Calculated properties

Formula	Space group	System	Functional	Average volume per atom [A^3/atom]	observed
Sc5Ga2Te2	Cmce	-	r2SCAN meta-GGA	22.2	-
Heusler Ni2HfAl	-	-	BLYP	14.7	-
Cs3AuO2	P21/c	-	r²SCAN+rVV10	28.1	volume = 28.83 Å³/atom (diffraction)
K2AlInSb2	P2/m	2/2 SL	DFT (PBEsol)	33.9	-